| formula | space group | case | expt. | method | remark | result |
|---|---|---|---|---|---|---|
| La2Mn3Cu9As7 | P-6 | - | - | r2SCAN, by a search for non-collinear orders | - | net moment with spins free to turn 0.00 μB per formula unit |
| ruthenium palladium silicide Ru₄PdSi₅ | P4/mmm | - | - | PET-MAD-S 1.6 (machine-learned potential) | - | shear modulus (Hill average) 81.11 GPa; Young's modulus (Hill average) 215.4 GPa; elastic constant C11 344.7 GPa; elastic constant C12 108.1 GPa; elastic constant C13 172.0 GPa; elastic constant C33 280.5 GPa |
| La2PdAl3 | R-3m | - | - | r2SCAN meta-GGA | - | resistivity times mean free path along worst axis 17.1 ×10⁻¹⁶ Ω m² |
| Fe-Ru-Al compound FeRu₂Al₃ | P4/mmm | - | - | r2SCAN meta-GGA | - | formation energy -0.58 eV/atom |
| rubidium lead plutonium sulfide Rb₃Pb₂PuS₆ | C2/m | - | - | r2SCAN+rVV10 shifted to the HSE06 gap | - | computed onset above band gap 0.20 eV; onset of direct absorption at 10 per μm 1.59 eV; direct absorption at 589 nm 10 per μm; efficiency of an ideal solar cell 0.5 μm thick by direct absorption 15.9 % |
| Al₂PtRhNi₂Ti₂ | P4̄m2 | - | - | r2SCAN meta-GGA | - | volume 13.7 Å³/atom |
| CuC2N3 | Cmcm | Ir substituting for Cu, 25% Ir | - | rVV10 | doubtful: the moment doesn't fit the electron count, so bands are partly filled on this k-mesh | net spin moment of the cell 1.222 μB; largest spin moment on one atom 0.578 μB |
| NaBF4 | P4/nmm | - | - | r2SCAN+rVV10 | - | magnetic moment 0.00 μB/atom |
| potassium iron sulfide KFe₂S₃ | Cmcm | 300 K | - | r2SCAN meta-GGA | - | lattice thermal conductivity (a) 0.44 W/(m K); lattice thermal conductivity (b) 0.30 W/(m K); lattice thermal conductivity (c) 2.6 W/(m K) |
| Li-Sr-Ga compound LiSrGa₄ | P6/mmm | - | - | r2SCAN meta-GGA | - | bulk modulus 50 GPa |
| Ge2SeS | Pmc21 | - | - | HSE06 + spin-orbit coupling | - | undoped conductivity over relaxation time (a, 900 K) 0.00098 ×10¹⁸ per Ω m s; undoped conductivity over relaxation time (b, 900 K) 0.0010 ×10¹⁸ per Ω m s; undoped conductivity over relaxation time (c, 900 K) 0.0018 ×10¹⁸ per Ω m s |
| Sc-Ru-Rh compound Sc₄Ru₃Rh | I4/mmm | - | - | r2SCAN meta-GGA | - | nearest neighbours (Sc–Ru) 2.76 Å; nearest neighbours (Sc–Rh) 2.78 Å |
| CO₂ | P4₂/mnm | - | - | DSH | - | extinction coefficient at 589 nm 0.000; extinction coefficient at 193 nm 0.000 |
| Ca-Mg-Bi compound CaMg₂Bi₂ | P3̄m1 | - | - | HSEsol | - | computed band gap 1.11 eV |
| amorphous Ni40W30B20P10 | - | - | - | r2SCAN meta-GGA | a learned potential made the glass; this method failed its lab check | total thermal conductivity (100 K) 1.75 W/(m K); total thermal conductivity (150 K) 2.47 W/(m K); total thermal conductivity (200 K) 3.15 W/(m K); total thermal conductivity (250 K) 3.82 W/(m K); total thermal conductivity (400 K) 5.84 W/(m K); total thermal conductivity (500 K) 7.20 W/(m K) |
| CeB₃H₁₂ | Fm3̄c | - | - | r2SCAN shifted to the HSE06 gap | - | onset of direct absorption at 10 per μm 7.56 eV; direct absorption at 589 nm 0.00 per μm; efficiency of an ideal solar cell 0.5 μm thick by direct absorption 0.0 % |
| Sc2CoGe2 | C2/m | (20-1) surface | - | r2SCAN meta-GGA | - | work function 3.32 eV |
| ordered Ti₂Mo₀.₅W₀.₅C₂ | Pm | biaxially strained by -1.5% in the (001) plane | - | GGA-PBEsol | - | lowest optical phonon at the zone centre (negative if imaginary) 134.9 cm⁻¹ |
| C₆H₈O₄Zn | P1̄ | - | volume 9.64 Å³/atom (120 K, diffraction) | r2SCAN+rVV10 | - | volume 9.1 Å³/atom |
| ordered Sr₀.₅Ca₀.₅As | P6̄2m | 600 K | - | r2SCAN+rVV10 | - | lattice thermal conductivity 2.1 W/(m K); isotopically pure lattice thermal conductivity 2.1 W/(m K); lattice thermal conductivity in 100 nm grains 1.5 W/(m K); lattice thermal diffusivity 1.4 mm²/s; isochoric heat capacity 1.45 MJ/(m³ K); heat capacity weighted anharmonic linewidth percent of frequency 3.5 |
| Ca2MnWO6 | R3 | - | - | HSE06 hybrid DFT | - | computed least direct gap 3.48 eV; density 5.57 g/cm³; energy above competing phases 22 meV/atom |
| TaTiSi4 | Amm2 | - | - | r2SCAN meta-GGA | - | resistivity at 300 K 31.8 μΩ cm |
| ordered FeAs₀.₅P₁.₅ | Pm | - | - | r2SCAN meta-GGA | - | highest polar longitudinal frequency 501 cm-1 |
| ordered SrSe₀.₅S₀.₅ | R3̄m | 300 K | - | r2SCAN+rVV10 | - | frequency below which heat is carried in 100 nm grains (50%) 78 cm-1; frequency below which heat is carried in 100 nm grains (90%) 129 cm-1 |
| potassium silver manganese bromide K₂AgMnBr₆ | C2/m | non-spin-polarized | - | GGA-PBEsol | - | volume 27.0 Å³/atom |
| Pd2CrTe6 | C2/m | - | - | r2SCAN+rVV10 | - | mean Bader charge (Pd) -0.16 e; mean Bader charge (Cr) 0.97 e; mean Bader charge (Te) -0.11 e |
| gallium nitride (0001̄)–YGe interface | - | - | - | r2SCAN meta-GGA | - | interface energy 1.43 J/m² |
| Ti-Au-Ga compound TiAuGa | Immm | - | - | r2SCAN meta-GGA | - | electrons per atom (filled shells, Ga 4p) 2.6; band centre from the Fermi level (filled shells, Ga 4p) -3.79 eV |
| Ba6RhAg | R-3 | - | - | r2SCAN meta-GGA | - | elastic constant (C15) 2.3 GPa |
| vacancy-ordered double perovskite TiCs₂Br₆ | - | - | - | DD-r2SCANH | - | computed smallest direct gap 4.012 eV |
| strontium boride SrB₆ | Pm3̄m | - | formation enthalpy -50.4 kcal/mol, or -0.312 eV/atom (298 K) | vdW-DF-cx | - | formation energy -0.47 eV/atom |
| bismuth magnesium manganese oxide BiMgMnO₆ | P1̄ | - | - | r2SCAN meta-GGA | - | formation energy -1.54 eV/atom |